Computed values

| compound | symmetry | case | observed | method | remark | volume per atom [Å³/atom] |
|---|---|---|---|---|---|---|
| Al2PAs | P-4m2 | +1% biaxial strain in the (001) plane | - | PBE+D3(BJ) | - | 21.7 |
| Ta | Im-3m | - | volume 18.01 Å³/atom (diffraction) | r²SCAN | - | 18.1 |
| w-BN | - | - | BN (F-43m): volume 5.91 Å³/atom (diffraction) | AM05 | - | 5.9 |
| RaS | Cmcm | - | - | rev-vdW-DF2 | - | 32.5 |
| hexagonal VW3N4 | P-6m2, No. 187 | - | - | GGA-PBEsol | - | 9.7 |
| trigonal InB2P2As | P3m1, No. 156 | - | - | revPBE+D3(BJ) | - | 15.6 |
| tetragonal ZrOs2 | I4/mmm, No. 139 | - | ZrOs2 (P63/mmc): volume 16.57 Å³/atom (diffraction) | GGA-PBE | - | 16.7 |
| tetragonal RbCrF4 | P4/mbm, No. 127 | - | - | r²SCAN+U | - | 14.9 |
| cristobalite-type BPO4 | I-4 | +1% biaxial strain in the (001) plane | unstrained BPO4 (I-4): volume 10.38 Å³/atom (diffraction) | PET-OMat-S (machine-learned potential) | - | 11.2 |
| orthorhombic Tc3BeAlSi4 | Imm2, No. 44 | - | - | r²SCAN | - | 12.5 |
| GdPt3Si | P4mm | - | - | GGA-PBE | - | 18.2 |
| hexagonal UPdSb | P6_3/mmc, No. 194 | - | - | r²SCAN | - | 23.7 |
| monoclinic Cu3TeI | P2_1, No. 4 | - | - | r²SCAN+rVV10 | - | 23.6 |
| tetragonal K5Na3S4 | P-42m, No. 111 | - | - | HSEsol | - | 28.9 |
| hexagonal ZrCoSn | P-62m, No. 189 | nonmagnetic calculation | ZrCoSn (P-62m): volume 17.48 Å³/atom (diffraction) | r²SCAN | - | 17.4 |
| trigonal VZr2N3 | P-3m1, No. 164 | - | - | GGA-PBEsol | doubtful | 10.7 |